{"compound": "GaO4Ta", "space_group": "I41md", "method": "HSEsol", "theoretical energy gap [eV]": 4.02, "measured": "GaO4Ta (P2/c): band gap 4.61 eV (powder, diffuse reflectance)"}
{"compound": "PdGe(111)/ThO2(111) Schottky contact", "method": "r2SCAN+rVV10 with HSE06 band edges", "remark": "this method failed a lab check: a barrier's change between two metals on one substrate", "electron barrier height [eV]": 2.80, "hole barrier height [eV]": 3.23}
{"compound": "Au2NbV", "space_group": "P4/mmm", "method": "PBEsol", "V/N [Å^3/atom]": 15.9}
{"compound": "KSe4Sn2", "space_group": "Cm", "method": "r2SCAN+rVV10", "CBM effective mass [m₀]": 0.71}